Laboratory data

- MnCo2Sn (Fm-3m, 16 atoms per cell, diffraction): unit cell volume (lab-measured) 217.1 Å³
- IrMnSb (F-43m, Z = 4, powder): unit cell volume (lab-measured) 234.2 Å³
- FeAgP2O7 (P21/c, 44 atoms per cell, 293 K, diffraction): unit cell volume (lab-measured) 519.3 Å³
- C16H15N3O6 (P1, Z = 1, 193 K, diffraction): unit cell volume (lab-measured) 362 Å³
- Mg3Si2H4O9 (P31m, Z = 1, diffraction): unit cell volume (lab-measured) 178.3 Å³
- Cr2O3 (R-3c, hexagonal axes, 30 atoms per cell, powder XRD): unit cell volume (lab-measured) 289.5 Å³
- TiFeSi2 (Pbam, 48 atoms per cell, diffraction): unit cell volume (lab-measured) 626.3 Å³
- Ge3N4 (β, P63/m, 14 atoms per cell): unit cell volume (lab-measured) 171.7 Å³